Calculated properties

## Mo2NP (P-6m2, #187)
PBE results
atomic volume: 12.2 Å3/atom

## cubanite (CuFe2S3)
r2SCAN results
density: 4.09 g/cm3
energy above the lowest-energy combination of other phases: -17 meV/atom
energy of cohesion: 4.24 eV/atom
experiment: density = 4.026 g/cm³ (cubanite, 298 K, X-ray density)

## alpha-cristobalite GeO2
PBE results
lowest zone-center optical phonon frequency (negative if imaginary): 66.79 1/cm
mean electronic dielectric constant ε∞: 2.899
n∞ (orientational average): 1.703
extraordinary minus ordinary refractive index: -0.009
experiment: GeO2 (P42/mnm): electronic permittivity = 4.1 (in the basal plane); GeO2 (amorphous): refractive index = 1.607 (at 589 nm); GeO2 (hexagonal, P3121): size of the birefringence = 0.04

## MgBeSe2 (P3m1)
PBEsol results
atomic volume: 21.3 Å3/atom

## MgGe(BO3)2 (R-3, #148)
PBE results
magnetization M: 0.00 μB per atom

## GdFe2Ni3 (P6/mmm, #191)
r2SCAN results
atomic volume: 14.2 Å3/atom

## PmPaO4 (I41/amd)
r2SCAN results
density: 9.05 g/cm3
energy above the lowest-energy combination of other phases: 16 meV/atom

## NbPt2(001) surface (Immm, #71)
PBE results
surface formation energy: 2.16 J m⁻²

## Tm5Re2O12 (C2/m, #12)
PBE results
atomic volume: 12.8 Å3/atom
experiment: volume = 13.16 Å³/atom (293 K, diffraction)

## NH3Se2Br2 (P-1)
r2SCAN+D4 results
density: 3.80 g/cm3
energy above the lowest-energy combination of other phases: 121 meV/atom

## CrPTe3 (C2/m, #12)
r2SCAN+rVV10 results
atomic volume: 27.5 Å3/atom

## SnGeSi4 (I-4m2)
PBEsol results
calculated E_gap: 0.18 eV

## Y3CdO (Pm-3m, #221)
linear response in PBEsol results
electron-phonon coupling constant: 0.23

## ZrIrSi3 (I4mm, #107)
PBEsol results
elastic stiffness coefficient c33: 287.3 GPa
elastic stiffness coefficient c44: 31.18 GPa
ν_VRH: 0.397
longitudinal wave velocity of the polycrystalline aggregate: 5.207 km s⁻¹
transverse sound velocity vt of the polycrystalline aggregate: 2.153 km s⁻¹
Debye characteristic temperature from elastic data: 288.7 K

## BaPt2P4 (I4/mmm, #139), element: Pt
r2SCAN results
average screening contribution to the Pt 4f7/2 shift: 0.67 eV

## IrGe (Pnma, #62)
PBEsol, at 300 K with vibrations results
V(300 K) from PBEsol including phonons: 15.54 Å3/atom
experiment: volume = 15.37 Å³/atom (diffraction)

## Mn2Co3As (P-3m1, #164)
r2SCAN results
density: 8.57 g/cm3
energy of cohesion: 4.12 eV/atom
density of states at the Fermi level: 0.314 per eV per atom

## ThTeI2 (Pnma, #62)
r2SCAN+D4 results
density: 6.08 g/cm3
energy above the lowest-energy combination of other phases: 124 meV/atom

## Cd2ZnS3 (I-4m2, #119)
PET-OMAD-S+D3(BJ) (machine-learned potential) results
lattice thermal conductivity at 300 K, averaged over x, y and z: 9.536 W/(m·K)
κL perpendicular to c at 300 K: 10.57 W/(m·K)
average lattice thermal conductivity of the isotopically pure crystal at 300 K: 9.964 W/(m·K)

## NaBiF4 (P3, #143)
r2SCAN results
magnetization M: 0.00 μB per atom

## ScNbSe4 (P2/m), sheet, 2 layers
rev-vdW-DF2 results
cleavage energy Ecl: 0.42 J m⁻²

## V3Cr2Al2C3 (R-3m, #166)
r2SCAN results
bulk modulus K: 164 GPa

## ordered Mg0.5Zn0.5SnO3 (R3, #146)
PW91+U results
atomic volume: 11.6 Å3/atom

## Gd3CSb (Pm-3m)
LDA (VWN) results
largest on-site spin moment: 6.942 μ_B